Ag5AuIn4Sb4 (P-1)
functional: SevenNet-l3i5 (machine-learned potential)
remark: doubtful: the cells may differ in a second way, such as a distortion that only some of them made, so their differences needn't come from the stated change
cell volume per atom: 25 Å3/atom

Y6Sb3AsSe2 (C2/m)
functional: r2SCAN+rVV10
real dielectric function ε_1(633 nm): 8.3
absorptive part ε_2 of the complex permittivity for 633 nm light: 6.5

V6AuSb (Pm-3)
functional: r2SCAN meta-GGA
interband ε_2 at 0.5 eV: 59
interband ε_2 at 0.75 eV: 49
interband ε_2 at 1 eV: 37
interband ε_2 at 1.25 eV: 40
interband ε_2 at 1.5 eV: 39
interband ε_2 at 2 eV: 30

Ag2CdGeTe3S (P1), P1 site ordering, fraction of unlike pairs = 50%
functional: HSE06 hybrid DFT
cell volume per atom: 30 Å3/atom

wurtzite AlP (P63mc), -0.75% biaxial strain in the (0001) plane
functional: DFT (PBEsol)
static k value: 11
experiment: unstrained AlP (F-43m): static permittivity 9.8 (compilation)

LaMnPtGe2 (I-4m2), -2% biaxial strain in the (001) plane
functional: HSE06 hybrid DFT
net magnetic moment μ: 0.0 Bohr magnetons per atom

MgAgCu2 (I4/mmm)
functional: DFT (PBEsol)
cell volume per atom: 14 Å3/atom

Mg2NiCu4Zn (P4/mmm)
functional: r2SCAN meta-GGA
cell volume per atom: 13 Å3/atom

spinel hafnium(IV) nitride
functional: DFT (PBEsol)
lowest q = 0 optical phonon frequency ν_opt (minus sign if imaginary): 63.27 1/cm

Y2SiMoO8 (I-4), -1.2% biaxial strain in the (001) plane
functional: DFT (PBEsol)
lowest q = 0 optical phonon frequency ν_opt (minus sign if imaginary): 71.19 1/cm
orientationally averaged electronic relative permittivity ε_r,∞: 4.758
mean long-wavelength refractive index: 2.181
Δn (n_e − n_o): -0.090

Mn2NiCu5 (P4/mmm)
functional: r2SCAN meta-GGA
G: 61 GPa
Young's modulus E: 160 GPa

aluminium arsenate (AlAsO4) (Cmcm), lattice parameters set to AlNbO4 values
functional: HSE06+BSE
ground-state direct-exciton binding energy: 0.680 eV
refractive index at λ = 589 nm from the Bethe–Salpeter equation: 1.880
experiment: unstrained AlAsO4 (trigonal, P3121): refractive index 1.596 (at 589.6 nm)